Calculated properties

DFT-HSE06 predicts that W2MoSe2S4 (space group P-6m2, no. 187) has a clamped-ion dielectric permittivity ε(∞) of 10.6, a refr. index of 3.25, a birefringence magnitude of 1.448, an electronic zero-frequency reflectivity R(0) of 0.280 and an electronic contribution to the polarizability of 31.9 Å³ per formula unit.
r²SCAN+rVV10 and HSE06 gives MnN2O2 (space group P2_1/m, no. 11) (remark: has imaginary modes) a clamped-ion dielectric permittivity ε(∞) of 3.42, a refr. index of 1.85, a birefringence magnitude of 0.625, an electronic zero-frequency reflectivity R(0) of 0.089, an electronic contribution to the polarizability of 8.24 Å³ per formula unit and a largest ω_LO among the polar modes of 2417 cm⁻¹.
r²SCANh predicts that InO (space group I4/mmm, no. 139) has a clamped-ion dielectric permittivity ε(∞) of 4.83, a min ω_opt(Γ) of 139 cm⁻¹ and a highest zone-centre phonon wavenumber with the longitudinal-optical (LO) correction of 539 cm⁻¹.
r²SCAN+U and HSE06 predicts that spinel MnRh2O4 has a clamped-ion dielectric permittivity ε(∞) of 5.76, an ionic permittivity of 3.76, a refr. index of 2.40, a birefringence magnitude of 0.000, an electronic zero-frequency reflectivity R(0) of 0.170 and an electronic contribution to the polarizability of 11.8 Å³ per formula unit.
DFT-HSE06 gives CsSnPS4 (space group Pnma, no. 62) a clamped-ion dielectric permittivity ε(∞) of 5.08, a refr. index of 2.25, a birefringence magnitude of 0.301, an electronic zero-frequency reflectivity R(0) of 0.148 and an electronic contribution to the polarizability of 26.0 Å³ per formula unit.
r²SCAN+U and HSE06 gives ScCrAsO6 (space group P4_2nm, no. 102) (remark: has imaginary modes) a clamped-ion dielectric permittivity ε(∞) of 5.62, a refr. index of 2.37, a birefringence magnitude of 0.013, an electronic zero-frequency reflectivity R(0) of 0.165, an electronic contribution to the polarizability of 13.2 Å³ per formula unit and a largest ω_LO among the polar modes of 831 cm⁻¹.
DFT-HSE06 predicts that AsPO5 (space group P212121) has a clamped-ion dielectric permittivity ε(∞) of 2.96, a refr. index of 1.72, a birefringence magnitude of 0.049, an electronic zero-frequency reflectivity R(0) of 0.070 and an electronic contribution to the polarizability of 7.43 Å³ per formula unit.
In the lab, Sb2Te3 (R-3m) shows an electronic permittivity of 32.5 (along c). r²SCAN+rVV10 with independent particles and HSE06's gap predicts that alpha-Sb2Te3 (at the r2SCAN+rVV10 geometry) has a clamped-ion dielectric permittivity ε(∞) of 38.4.
DFT-HSE06 predicts that Ba2Mg7F18 (space group P-1, no. 2) has a clamped-ion dielectric permittivity ε(∞) of 2.07, a refr. index of 1.44, a birefringence magnitude of 0.008, an electronic zero-frequency reflectivity R(0) of 0.032 and an electronic contribution to the polarizability of 20.6 Å³ per formula unit.
DFT-r2SCAN predicts that Tl2B12H12 (space group Fm-3, no. 202) has a clamped-ion dielectric permittivity ε(∞) of 3.16, a refr. index of 1.78, a birefringence magnitude of 0.000, an electronic zero-frequency reflectivity R(0) of 0.078, an electronic contribution to the polarizability of 30.7 Å³ per formula unit and a largest ω_LO among the polar modes of 2551 cm⁻¹.
DFT-r2SCAN predicts that CuScOTe (space group P4/nmm, no. 129) has a clamped-ion dielectric permittivity ε(∞) of 10.6, an ionic permittivity of 21.1, a refr. index of 3.25, a birefringence magnitude of 0.187, an electronic zero-frequency reflectivity R(0) of 0.280 and an electronic contribution to the polarizability of 12.2 Å³ per formula unit.
DFT-r2SCAN gives SrO2 (space group I4/mmm) a clamped-ion dielectric permittivity ε(∞) of 3.10, an ionic permittivity of 9.17, a refr. index of 1.76, a birefringence magnitude of 0.082, an electronic zero-frequency reflectivity R(0) of 0.076 and an electronic contribution to the polarizability of 4.11 Å³ per formula unit.